formula & space group & system & observed & theory & remark & result \\
\hline
K$_2$HgSnSe$_4$ & I$\bar{4}$2m, No. 121 & - & - & r2SCAN+rVV10 and r2SCAN & signs depend on the cell's orientation & piezoelectric constant d14 11.6 pC/N; piezoelectric constant d36 5.1 pC/N \\
LaCuTeS & P21/c & electrons & - & HSE06+SOC & - & Seebeck coefficient S at T = 900 K and doping concentration 1e+18 cm⁻³ -518 μV K⁻¹; Seebeck coefficient S at T = 900 K and doping concentration 1e+19 cm⁻³ -371 μV K⁻¹; Seebeck coefficient S at T = 900 K and doping concentration 1e+20 cm⁻³ -187 μV K⁻¹; Seebeck coefficient S at T = 900 K and doping concentration 1e+21 cm⁻³ -53 μV K⁻¹ \\
La$_2$Rh$_3$PtP$_4$ & C222, No. 21 & Fe$_{\mathrm{Rh}}$ center (4-fold site), substituted fraction x = 1/9 & - & HSE & doubtful: it includes the strain energy of another functional's geometry & energy of substitution 0.59 eV \\
V$_3$MoW & Cmcm, No. 63 & - & - & optB88-vdW & doubtful: it includes the strain energy of another functional's geometry & ΔH$_{mix}$ relative to V$_3$W$_2$ (I4/mmm) and V$_3$Mo$_2$ (I4/mmm) 2.269 meV atom⁻¹ \\
LaMg$_2$AuSn & I4mm, No. 107 & - & - & r²SCAN & - & electron-phonon resistivity at 300 K 29.0 uOhm cm \\
C$_{17}$H$_{18}$Br$_2$N$_2$O & C2/c, No. 15 & - & - & r2SCAN+rVV10 & - & energy separation between the two highest valence bands 0.00 eV \\
BaFe$_2$(P$_2$O$_7$)F$_2$ & Pmmn, No. 59 & at T = 300 K & - & r2SCAN+U & - & lattice thermal conductivity κ$_L$ of an individual 100 nm crystallite along the a axis 1.6 W/(m·K); grain-interior phonon thermal conductivity parallel to b at 100 nm grain size 1.7 W/(m·K); lattice thermal conductivity along the c axis within a single 100 nm grain 1.6 W/(m·K) \\
Al4CN2O & I-42m & neutral C vacancy, 40-atom cell & - & r²SCAN & - & net spin magnetisation per cell 2 Bohr magnetons; largest local magnetic moment (spin contribution) 0.070 Bohr magnetons \\
bixbyite In$_2$O$_3$ & Ia$\bar{3}$, No. 206 & C$_{\mathrm{O}}$ center & - & PBE0 & C_O(+6) may not be converged; the host may rearrange around C_O(+4) & (6+/4+) thermodynamic transition level above the valence band edge 1.72 eV \\
Ag5Al4 & C2/m & - & - & r²SCAN & - & volume-normalized absorption cross section of a small nanosphere in water (400–700 nm) 12 μm²/μm³; volume-normalized absorption cross section of a small nanosphere in water (700–1350 nm) 3.2 μm²/μm³ \\
Ta3N5 & Cmcm & Ge on Ta's site, site 8f at 0 0.13 0.56, in equilibrium with the phases into which the crystal would decompose & - & r2SCAN with HSE06 band edges & - & E$_f$(q = +3, E$_F$ = E$_{VBM}$) 1.07 eV; E$_f$(q = +2, E$_F$ = E$_{VBM}$) 1.85 eV; E$_f$(q = -1, E$_F$ = E$_{VBM}$) 4.49 eV \\
BaRhN & P42/mmc & - & - & r²SCAN & - & volume-normalized absorption cross section of a small nanosphere in water (400–700 nm) 28 μm²/μm³; volume-normalized absorption cross section of a small nanosphere in water (700–1350 nm) 6.9 μm²/μm³ \\
tetragonal Mo$_3$B$_2$ (100) on a cubic TiC (100) substrate & - & - & - & r2SCAN+rVV10 & - & W$_{sep}$ 4.48 J m-2; shortest nearest-neighbour distance across the interface 2.12 Å; contact potential difference Φ(Mo$_3$B$_2$) − Φ(TiC) -0.0453 eV \\
MnVN & P4/nmm, No. 129 & double counting: following, bands: pbesol, kelvin: 600 & - & PBEsol+DMFT at 600 K & - & smaller of the magnetic-ion shares of the valence and conduction band edge states in DMFT, taken as 0 when no gap exists or a wide band sets it 0.00 % \\
SrY$_2$O$_4$ & Fd$\bar{3}$m, No. 227 & Zr$_{\mathrm{Y}}$ center, growth conditions giving the lowest defect formation energy & - & r2SCAN with HSE06 band edges & further charges may be stable & defect formation energy E^f for a mid-gap Fermi level -1.29 eV \\
FeCoP$_2$ & P2$_1$/c, No. 14 & - & - & r²SCAN & - & heat of formation -0.47 eV atom⁻¹ \\
ScTiTaO$_6$ & P4$_2$nm, No. 102 & (100) slab, d$_{slab}$ = 9.4 Å & - & SevenNet-0+D3(BJ) (machine-learned potential) & - & surface energy γ 1.20 J m-2 \\
LiYGa4 & P-6m2 & - & - & r2SCAN+SOC & The undoped crystal's own electrons and holes change the coefficient by 10 μV/K or more up to 10²⁰ per cm³ at 300 K, up to 10²⁰ at 600 K and up to 10²⁰ at 900 K, and the second set's often at heavier doping and lower temperature too. Those values, of which some even have their sign reversed, hang on the overlap, and on giving electrons and holes the same relaxation time. r2SCAN can close a real gap. HSE06 gives these bands no gap & S$_{undoped}$(300 K) with DOS scattering 2 μV K⁻¹; S$_{undoped}$(600 K) with DOS scattering 17 μV K⁻¹; S$_{undoped}$(900 K) with DOS scattering 31 μV K⁻¹ \\
rhombohedral Bi$_2$Se$_3$ & - & - & band gap = 0.2 eV (trigonal layered, optical measurement) & DFT-LDA & - & theoretical widest gap in the density of states around E$_F$ 0.294 eV; theoretical ε(lowest unoccupied) − ε(highest occupied) 0.294 eV \\
Hf$_3$Co$_8$Pd & R3m, No. 160 & - & - & r²SCAN & - & g(E$_F$) 0.83 per eV per atom \\
amorphous Zr-Al (27 at.% Al, balance Zr) & - & - & - & r²SCAN & a learned potential made the glass & mass density 5.73 g/cm3 \\
MgZnTe$_2$ & Pmn2$_1$, No. 31 & negative charge carriers (e⁻) & - & r2SCAN+SOC & - & Seebeck coefficient S at T = 600 K and doping concentration 1e+18 cm⁻³ -361 μV K⁻¹; Seebeck coefficient S at T = 600 K and doping concentration 1e+19 cm⁻³ -181 μV K⁻¹; Seebeck coefficient S at T = 600 K and doping concentration 1e+20 cm⁻³ -110 μV K⁻¹ \\
MgTi$_2$W & P4/mmm, No. 123 & - & - & r²SCAN & - & ρλ figure of merit along the worst transport axis 20.0 ×10⁻¹⁶ Ω m² \\
monoclinic HfO$_2$ & P2$_1$/c, No. 14 & Sr$_{\mathrm{Hf}}$-Sc$_{\mathrm{Hf}}$ pair & - & r²SCAN & - & association energy (Sc$_{\mathrm{Hf}}^{1-}$ + Sr$_{\mathrm{Hf}}^{2-}$ -> (Sc$_{\mathrm{Hf}}$–Sr$_{\mathrm{Hf}}$)$^{3-}$, energy released on pairing) -0.32 eV \\
ZrTa4Mo & Amm2 & -3% biaxial strain in the (010) plane & - & r²SCAN & - & cell length a 4.603 Å; lattice constant b 3.415 Å; lattice parameter c 13.63 Å; ρ 14.12 g/cm3; mean nearest-neighbour distance 2.782 Å; minimum distance from Ta to its nearest neighbors 2.754 Å \\
BiAlTeCl$_4$ & I$\bar{4}$, No. 82 & - & - & HSE & - & theoretical minimum direct band gap 2.86 eV; theoretical band gap with SOC 1.40 eV; theoretical smallest same-k valence-to-conduction gap with SOC 1.44 eV \\
Ag$_5$AsSe$_4$Cl$_2$ & Amm2, No. 38 & - & - & r2SCAN+rVV10 & - & theoretical band-gap energy 0.79 eV \\
La$_2$PdGe & Amm2, No. 38 & - & - & SCAN+rVV10 & doubtful: it includes the strain energy of another functional's geometry & heat of formation -0.93 eV atom⁻¹ \\
LaRuF7 & P21/c & - & - & r2SCAN+rVV10 & - & theoretical band-gap energy 0.69 eV \\
ZrTi$_2$Ni$_3$Si$_3$ & P3m1, No. 156 & biaxially strained by +3% in the (0001) plane & - & QSGW & - & theoretical band-gap energy 0.69 eV \\
La$_8$Zn$_2$Al & C2/m, No. 12 & - & - & r²SCAN & - & La 5d partial density of states at the Fermi level per eV per La atom 0.98; La 4f partial density of states at the Fermi level per eV per La atom 0.11; Zn 3d partial density of states at the Fermi level per eV per Zn atom 0.015; Al 3p partial density of states at the Fermi level per eV per Al atom 0.31 \\
Hf$_2$Rh$_5$Ir & Pbam, No. 55 & - & - & r²SCAN & - & Bader partial charge averaged over Hf sites 1.81 e; Bader partial charge averaged over Rh sites -0.56 e; Bader partial charge averaged over Ir sites -0.84 e \\